Q: What does r2SCAN meta-GGA give for ZnGaSn [F-43m]?
A: The ΔE_hull is 118 meV atom⁻¹, the cohesive energy is 2.41 eV/atom, the Fermi-level density of states is 0.36 per eV per atom, the γ_bare is 2.58 mJ/(mol K²), the calculated density is 6.55 g/cm3 and the formation energy with SOC is 0.120 eV/atom.

Task: estimate the r2SCAN meta-GGA result for Y3Ni2Ga9 [Immm].
Answer: ΔE_hull 30 meV atom⁻¹, cohesive energy 3.99 eV/atom, Fermi-level density of states 0.30 per eV per atom, γ_bare 10.1 mJ/(mol K²) and calculated density 6.91 g/cm3

Q: What does r2SCAN meta-GGA give for GdIr3B2 [P6/mmm]?
A: The ΔE_hull is 10 meV atom⁻¹, the cohesive energy is 7.03 eV/atom, the Fermi-level density of states is 0.14 per eV per atom, the γ_bare is 2.04 mJ/(mol K²), the calculated density is 15.62 g/cm3 and the formation energy with SOC is -0.718 eV/atom.

Task: estimate the r2SCAN meta-GGA result for Mg14ZrV [Amm2].
Answer: ΔE_hull 59 meV atom⁻¹, cohesive energy 2.09 eV/atom, Fermi-level density of states 0.42 per eV per atom, γ_bare 16.0 mJ/(mol K²) and calculated density 2.27 g/cm3

Q: What does r2SCAN meta-GGA give for Sc3Co2Si7 [Cmmm]?
A: The ΔE_hull is 55 meV atom⁻¹, the cohesive energy is 5.10 eV/atom, the Fermi-level density of states is 0.49 per eV per atom, the γ_bare is 13.9 mJ/(mol K²) and the calculated density is 4.19 g/cm3.

Task: estimate the PBEsol+DMFT result for a (110) film of WIr (about 8 Å thick ({100} on the underlying cubic axes), with Ni for the outermost Ir).
Answer: linear specific heat coefficient γ 3.406 mJ/(mol K²)

Q: What does r2SCAN meta-GGA give for Rh12Ir3Pt [P4/mmm]?
A: The ΔE_hull is 6 meV atom⁻¹, the cohesive energy is 5.79 eV/atom, the Fermi-level density of states is 1.15 per eV per atom, the γ_bare is 43.4 mJ/(mol K²), the calculated density is 14.98 g/cm3 and the formation energy with SOC is -0.028 eV/atom.

Q: What does PET-OMAD-S (machine-learned potential) give for CuInSe2 (copper indium diselenide) [P3m1]?
A: The frequency of the lowest Γ-point optical mode (negative values denote imaginary frequencies) is 34.75 1/cm, the orientation-averaged linear thermal expansion coefficient α_L(300 K) is 8.917 10⁻⁶/K, the CTE perpendicular to c at 300 K is 17.13 10⁻⁶/K, the linear expansion coefficient α_∥c at 300 K is -7.505 10⁻⁶/K, the overall Grueneisen parameter (T = 300 K) is 0.899 and the molar heat capacity at constant pressure and 300 K is 96.52 J/(mol K).
Experiment gives CuInSe2 (I-42d) a linear thermal expansion coefficient of 9.15 10⁻⁶/K (in the basal plane, 300 K, powder X-ray diffraction). Experiment gives CuInSe2 (chalcopyrite, I-42d) a linear thermal expansion coefficient of 6.6 10⁻⁶/K (300 K) and a linear thermal expansion coefficient of 7.9 10⁻⁶/K (along c, 298 K).